Measured properties

[lab-measured] Mn2ScTaO6 (R3, hexagonal axes, 30 atoms per cell, synchrotron powder X-ray diffraction at room temperature): conventional cell volume = 347.9 Å³, or 11.60 Å³ per atom
[lab-measured] Sr2CoCu2S2O2 (I4/mmm, Z = 2, diffraction): conventional cell volume = 282.2 Å³, or 15.68 Å³ per atom
[lab-measured] CuGaTe2 (I-42d, Z = 4): conventional cell volume = 427.9 Å³, or 26.74 Å³ per atom
[lab-measured] Co3Sn2S2 (R-3m, hexagonal axes, 21 atoms per cell, powder neutron diffraction at room temperature): conventional cell volume = 329.9 Å³, or 15.71 Å³ per atom
[lab-measured] EuC6O7N10H14Cl (P-1, 78 atoms per cell, 291 K, diffraction): conventional cell volume = 813.9 Å³, or 10.43 Å³ per atom
[lab-measured] LuB2C2 (P4/mbm, Z = 2, neutron powder diffraction): conventional cell volume = 97.61 Å³, or 9.76 Å³ per atom
[lab-measured] LiMnGaF6 (P321, 27 atoms per cell, crystal structure determination): conventional cell volume = 306.2 Å³, or 11.34 Å³ per atom
[lab-measured] Li2CuW2O8 (P-1, Z = 1, diffraction): conventional cell volume = 138.3 Å³, or 10.64 Å³ per atom
[lab-measured] Na3OI (Pm-3m, 5 atoms per cell, 295 K, powder X-ray diffraction): conventional cell volume = 103.1 Å³, or 20.62 Å³ per atom
[lab-measured] Hg(CN)2 (I-42d, 40 atoms per cell, single crystal): conventional cell volume = 835.8 Å³, or 20.90 Å³ per atom
[lab-measured] SiO2 (P41212, 12 atoms per cell, 301 K, diffraction): conventional cell volume = 172.3 Å³, or 14.36 Å³ per atom
[lab-measured] LiCl (NaCl structure, Fm-3m, Z = 4): conventional cell volume = 136.1 Å³, or 17.01 Å³ per atom
[lab-measured] Eu2Si3Ni8 (P42/nmc, Z = 4, diffraction): conventional cell volume = 745.5 Å³, or 14.34 Å³ per atom
[lab-measured] K9Y3Si12O32F2 (P-1, 58 atoms per cell, 298 K, diffraction): conventional cell volume = 866.4 Å³, or 14.94 Å³ per atom
[lab-measured] SiC (cubic, F-43m, Z = 4, 300 K): conventional cell volume = 82.85 Å³, or 10.36 Å³ per atom
[lab-measured] Ta2C (hexagonal, P-3m1, Z = 1): conventional cell volume = 41.03 Å³, or 13.68 Å³ per atom
[lab-measured] LiCu3TiSe4 (P-43m, Z = 1, single crystal, 293 K, single-crystal X-ray diffraction): conventional cell volume = 186.4 Å³, or 20.71 Å³ per atom
[lab-measured] Pa (tetragonal, I4/mmm, 2 atoms per cell, 298 K): conventional cell volume = 49.79 Å³, or 24.89 Å³ per atom
[lab-measured] Ni5As2 (P63cm, Z = 6, diffraction): conventional cell volume = 503 Å³, or 11.98 Å³ per atom
[lab-measured] Y2Au5F21 (P2/c, Z = 2, diffraction): conventional cell volume = 849.1 Å³, or 15.16 Å³ per atom
[lab-measured] CaZnF4 (scheelite, I41/a, Z = 4): conventional cell volume = 307.1 Å³, or 12.80 Å³ per atom
[lab-measured] Rh3Ti (L1_2, Pm-3m, 4 atoms per cell): conventional cell volume = 55.87 Å³, or 13.97 Å³ per atom
[lab-measured] ReSi2 (MoSi2 type, I4/mmm, 6 atoms per cell, 298 K): conventional cell volume = 75.25 Å³, or 12.54 Å³ per atom
[lab-measured] BaFe2P4O14 (C2/c, 84 atoms per cell, 298 K, diffraction): conventional cell volume = 1045 Å³, or 12.44 Å³ per atom
[lab-measured] SbP2O7 (P21/c, 80 atoms per cell, diffraction): conventional cell volume = 1054 Å³, or 13.17 Å³ per atom
[lab-measured] CdSnO3 (ilmenite, R-3, hexagonal axes, Z = 6): conventional cell volume = 385.6 Å³, or 12.85 Å³ per atom
[lab-measured] Cs2Mn3S4 (Ibam, Z = 4, diffraction): conventional cell volume = 967 Å³, or 26.86 Å³ per atom
[lab-measured] MnNd3GaS7 (P63, 24 atoms per cell): conventional cell volume = 516.3 Å³, or 21.51 Å³ per atom
[lab-measured] Gd (P63/mmc, 2 atoms per cell, 293 K): conventional cell volume = 66.32 Å³, or 33.16 Å³ per atom
[lab-measured] KH5C3N2O5 (Pnnm, 64 atoms per cell, 296 K, diffraction): conventional cell volume = 685.9 Å³, or 10.72 Å³ per atom
[lab-measured] TlCuS2 (I-42d, Z = 4, diffraction): conventional cell volume = 349.9 Å³, or 21.87 Å³ per atom
[lab-measured] GeMg2 (fluorite or antifluorite, Fm-3m, 12 atoms per cell): conventional cell volume = 261 Å³, or 21.75 Å³ per atom